Simulation summary

formula & space group & system & expt. & theory & remark & result \\
\hline
Y-123 (yttrium barium cuprate) & - & - & volume 13.33 Å³/atom (diffraction) & DFT-r2SCAN & - & average volume per atom 13.2 Å³/atom \\
Heusler GaTiFe$_{2}$ & - & gap: HSE06, wavelength: 365, period: 100, width: 30, height: 150 & - & Meep, on r2SCAN & - & ER of the wire-grid polarizer (WGP) at 365 nm 40.3 dB; WGP transmittance at 365 nm 64 % \\
monoclinic AgCu$_{3}$ & P2$_{1}$/m & - & - & DFT-r2SCAN & - & small-sphere absorption in water over the 400–700 nm range 28 μm²/μm³; small-sphere absorption in water over the 700–1350 nm range 1.4 μm²/μm³ \\
tetragonal InAg$_{2}$Au & I4/mmm & - & - & HISS & - & average volume per atom 18.4 Å³/atom \\
Ag4Al7 & P1 & - & - & DFT-r2SCAN & - & single-crystal elastic constant C11 146 GPa; single-crystal elastic constant C12 73.6 GPa; single-crystal elastic constant C13 74.7 GPa; single-crystal elastic constant C22 138 GPa; single-crystal elastic constant C23 79.2 GPa; single-crystal elastic constant C33 139 GPa \\
monoclinic Sn$_{2}$Cd$_{3}$BaO$_{8}$ & Pm & - & - & DFT-PBEsol & doubtful & low-frequency dielectric constant 16.1 \\
Cs6ZnS4 & P63mc & - & - & DFT-HSE06 & - & calculated lowest direct bandgap 2.64 eV; calculated energy gap including spin-orbit interaction 2.64 eV \\
rhombohedral Te$_{2}$Se & R3m & - & - & r2SCAN+rVV10 & - & average phonon frequency of the Te atoms 95 cm^-1; average phonon frequency of the Se atoms 102 cm^-1 \\
monoclinic Cd$_{2}$CuTl$_{3}$F$_{9}$ & C2/m & - & - & r2SCAN+U & - & electric field gradient V$_{zz}$ at Cu 28.9 ×10²¹ V/m²; quadrupole asymmetry parameter for copper 0.01; Cu NQCC (absolute value) 154 MHz; Cu NQR frequency ν$_{NQR}$ (highest line) 76.8 MHz; electric field gradient V$_{zz}$ at Cd 2.27 ×10²¹ V/m²; quadrupole asymmetry parameter for cadmium 0.18 \\
Rb2Ca2NpO6 & C2/m & - & - & r2SCAN+U & - & O 2p PDOS per atom integrated over occupied states 4.9; centroid of the occupied O 2p PDOS (E$_{VBM}$ = 0) -1.59 eV \\
LiCuIn2Se4 & I-42m & - & - & DFT-PBEsol & - & ΔH$_{f}$ -0.62 eV per atom \\
monoclinic NiCuBa$_{2}$O$_{4}$ & C2/m & - & - & DFT-PBEsol & - & lowest q = 0 optical phonon frequency ν$_{opt}$ (minus sign if imaginary) 44.83 cm^-1 \\
B1 lanthanum mononitride & - & - & Debye temperature 300 K (B1, calorimetric, computed per mole of metal atoms, not per mole of all atoms, low-temperature specific heat) & rVV10 & - & isotropic aggregate V$_{P}$ 5.656 km s⁻¹; S-wave velocity of the polycrystalline material 3.202 km s⁻¹; Debye temperature (elastic) 396.9 K \\
SnPtS3Se & Cm & +2% uniaxial strain along [001] & - & r2SCAN+D3(BJ) & - & lowest q = 0 optical phonon frequency ν$_{opt}$ (minus sign if imaginary) 93.47 cm^-1 \\
monoclinic SbSe$_{2}$ & C2/m & Br atom occupying a Se lattice site (Br$_\text{Se}$), site 4i at 0.35 0 0.4 & - & r2SCAN+rVV10 with HSE06 band edges & further charges may be stable & transition level (1+/1-) above E$_{v}$ 1.14 eV; transition level (1+/1-) below E$_{c}$ 0.07 eV \\
rhombohedral Cu$_{6}$Pd$_{12}$Mn & R-3 & - & - & DFT-r2SCAN & metallic, and in good metals electrons carry most of the heat & bulk/shear modulus ratio 3.48; speed of sound (longitudinal) 4.70 km s⁻¹; sound velocity v$_{T}$ (shear mode) 2.14 km s⁻¹; average acoustic velocity 2.42 km s⁻¹; Debye temperature θ$_{D}$ 299 K; minimum phonon thermal conductivity 0.86 W/mK \\
orthorhombic Ga$_{2}$CuTi$_{3}$ & Cmmm & - & - & DFT-r2SCAN & - & electric field gradient V$_{zz}$ at Cu -4.46 ×10²¹ V/m²; quadrupole asymmetry parameter for copper 0.07; Cu NQCC (absolute value) 23.7 MHz; Cu NQR frequency ν$_{NQR}$ (highest line) 11.9 MHz; electric field gradient V$_{zz}$ at Ga -6.96 ×10²¹ V/m²; quadrupole asymmetry parameter for gallium 0.11 \\
Ba2Sn3O8 & C2/m & interstitial O & - & r2SCAN with HSE06 band edges & - & donor level (1+/0) above E$_{v}$ 1.10 eV; donor level (1+/0) below E$_{c}$ 2.76 eV; transition level (0/2-) above E$_{v}$ 3.29 eV; transition level (0/2-) below E$_{c}$ 0.58 eV \\
rhombohedral Rh$_{9}$Y$_{4}$Si$_{5}$ & R-3m & - & - & DFT-r2SCAN & - & ΔH$_{f}$ -1.08 eV per atom \\
orthorhombic InPrSr$_{2}$Se$_{5}$ & Cmc2$_{1}$ & - & - & HSE06 with spin-orbit coupling where it matters & without spin-orbit coupling & electron effective mass 0.26 mₑ \\
tetragonal Pt$_{2}$Ti$_{2}$Y & I4/mmm & - & - & DFT-r2SCAN & - & DOS at E$_{F}$ with SOC 0.77 per eV per atom; cohesive energy with SOC 5.71 eV per atom \\
rhombohedral Rb$_{2}$SnI$_{6}$O$_{18}$ & R-3 & at 600 K & - & DFT-r2SCAN & - & force from third-order IFCs as % of that from second-order IFCs at classical thermal displacements 23; percent of heat-carrying phonon scattering due to four-phonon processes 21; percentage of κ$_{lat}$ carried by phonon coherences 52 \\
hexagonal ordered Hf$_{0.5}$Ti$_{0.5}$Sb$_{0.5}$As$_{0.5}$ & P6$_{3}$mc & - & - & DFT-r2SCAN & - & electric field gradient V$_{zz}$ at Hf -5.08 ×10²¹ V/m²; quadrupole asymmetry parameter for hafnium 0.00; Hf NQCC (absolute value) 414 MHz; Hf NQR frequency ν$_{NQR}$ (highest line) 88.7 MHz; electric field gradient V$_{zz}$ at Ti -1.41 ×10²¹ V/m²; quadrupole asymmetry parameter for titanium 0.00 \\
orthorhombic C$_{12}$H$_{9}$InO$_{6}$ & Pmc2$_{1}$ & - & - & r2SCAN+rVV10 & - & C 2p PDOS per atom integrated over occupied states 2.7; centroid of the occupied C 2p PDOS (E$_{VBM}$ = 0) -5.22 eV; O 2p PDOS per atom integrated over occupied states 4.8; centroid of the occupied O 2p PDOS (E$_{VBM}$ = 0) -4.15 eV \\